First-principles data

1. intermetallic Ru3Rh2Al5 (space group P2/m, monoclinic): BEEF-vdW computed bandgap 0.00 eV
2. C12H10CrO6 (space group P21, monoclinic): HSE06 computed bandgap 3.22 eV
3. C8H6BrNS2 (space group P21): HSE06 computed bandgap 3.76 eV
4. RbSc(CO3)2 (space group C2/c, monoclinic): HSE06 computed bandgap 5.71 eV
5. intermetallic AgZr6Al (space group P4/mmm, tetragonal), lattice fixed to that of MgZr6Al: HSE06 computed bandgap 0.00 eV
6. Ca3Zn3Te2O12 garnet: r²SCAN+rVV10 computed bandgap 3.04 eV
7. zinc blende GaN, -2.4% strain along [110], no Poisson relaxation: GW (G₀W₀@PBEsol) computed bandgap 2.99 eV [expt.: unstrained GaN (zincblende, F-43m): band gap = 3.3 eV (low temperature)]
8. GaIn4AsSb4 (space group R3m, rhombohedral), uniaxial strain ε = +1.5% along [0001]: revTPSS computed bandgap 0.00 eV
9. sodium barium terbium bromide NaBaTbBr6 (space group P-31c, trigonal): HSE06 (remark: 4f levels left out) computed bandgap 5.64 eV
10. tin sulfide SnS2 (space group Fd-3m, cubic): LAK computed bandgap 1.85 eV [expt.: SnS2 (P-3m1): band gap = 2.28 eV (single crystal, XPS and inverse photoemission)]
11. (10-10)-oriented intermetallic IrCo4Pt surface (space group P-3m1, trigonal), film thickness 4.5 Å: HSE06 computed bandgap 0.00 eV
12. potassium mercury tin sulfide K2Hg3Sn2S8 (space group Aea2, orthorhombic), geometry optimized at the r²SCAN+rVV10 level: G₀W₀@PBE computed bandgap 2.27 eV [expt.: band gap = 2.4 eV (α, orthorhombic)]
13. barium mercury antimonide Ba2Hg3Sb2 (space group C2/m, monoclinic): HSE06 computed bandgap 0.00 eV
14. cobalt nickel arsenide CoNiAs6 (space group C2/m, monoclinic): HSE06 computed bandgap 0.00 eV
15. YPd14Bi (space group P4/mmm): HSE06 computed bandgap 0.00 eV
16. YPdP (space group P63/mmc): r2SCAN computed bandgap 0.00 eV
17. intermetallic YSc5In4 (space group P4/mmm, tetragonal): r2SCAN computed bandgap 0.00 eV
18. lithium calcium titanium oxide Li2CaTiO4 (space group I-42m, tetragonal): HSE06 computed bandgap 6.25 eV
19. potassium lithium uranium oxide KLi6UO6 (space group R-3m, rhombohedral): HSE06 computed bandgap 4.12 eV
20. Sr2MgBi2 (space group Cmc21): HSE06 computed bandgap 1.01 eV
21. Ca2Os2Ge2C (space group C2/m): HSE12s computed bandgap 0.00 eV
22. Li2MgSiTe3Se (space group Pc, monoclinic): r2SCAN computed bandgap 2.33 eV
23. NiO (space group Pm-3m): N12-SX (remark: not the ground state) computed bandgap 0.00 eV [expt.: NiO (rock salt, Fm-3m): band gap = 3.7 eV]
24. vanadium selenide V2Se (space group P4/nmm, tetragonal), lattice fixed to that of Ta2Se: HSE06+D3(BJ) computed bandgap 0.00 eV